First-principles data

compound & space group & system & functional & remark & result & experiment \\
\hline
BaDy$_2$MnO$_5$ & Pnma, #62 & - & r2SCAN+U & - & mean atomic spin moment of manganese including its induced spin density 5 μB & - \\
NiAs-type LaI & - & (10$\bar{1}$1) surface, terminated by half a plane of La, with I beneath & r2SCAN+rVV10 & - & E$_{vac}$ − E$_F$ 2.72 eV & - \\
BaCaPt$_2$Ga$_4$ & Amm2, #38 & - & r²SCAN & - & B$_0$ 63 GPa & - \\
high-pressure delta-V$_2$O$_5$ & - & - & r2SCAN+U & - & cell volume per atom 10.2 A^3/atom & V2O5 (Pmmn): volume = 12.80 Å³/atom (292 K, diffraction) \\
Er$_6$CoBr$_{10}$ & P$\bar{1}$, #2 & at 600 K & r2SCAN+rVV10 & - & κ$_L$ along a 0.60 W/m-K; lattice thermal conductivity along the b axis 0.48 W/m-K; lattice thermal conductivity along the c axis 0.46 W/m-K & - \\
CaMgF$_4$ & C2/c, #15 & - & r2SCAN+rVV10 & - & magnetic moment per atom 0.00 μB/atom & - \\
La$_8$S & P$\bar{6}$2m, #189 & - & r²SCAN & - & bare plasma frequency ω$_{pl}$ 1.50 eV; RMS Fermi velocity 1.62 ×10⁵ m/s; ρ$_{0λ}$ product 39.9 ×10⁻¹⁶ Ω m²; smallest principal plasma frequency 1.21 eV; plasma frequency along the direction where it is highest 1.95 eV; ρ$_{0λ}$ along the best axis 25.3 ×10⁻¹⁶ Ω m² & - \\
NbAu$_8$Al$_2$ & C2/m, #12 & - & r²SCAN & - & EFG V$_{zz}$ (Nb) 4.02 ×10²¹ V/m²; Nb quadrupolar coupling constant C$_Q$ (absolute value) 31.1 MHz; highest Nb NQR frequency 5.16 MHz; EFG V$_{zz}$ (Al) 1.81 ×10²¹ V/m²; η of the EFG at Al 0.80 & - \\
Zr3As & P42/n & (210) surface & r²SCAN & - & surface energy 1.78 J/m2 & - \\
AuAlBr5 & C2/c & - & r2SCAN+rVV10 & - & spectral position of the reflectivity minimum 540 nm; R at the reflectance dip 8 % & - \\
(010)-oriented MnCO3 surface & P2/c, No. 13 & 14.3-Å-thick slab & r2SCAN+rVV10 & not the ground state & surface energy 1.01 J/m2 & - \\
Ba$_3$GeN & C2/m, #12 & - & r2SCAN+rVV10 & - & ΔE$_{hull}$ 72 meV atom⁻¹; E$_{coh}$ per atom 3.73 eV per atom; crystal density 5.03 g/cm³ & - \\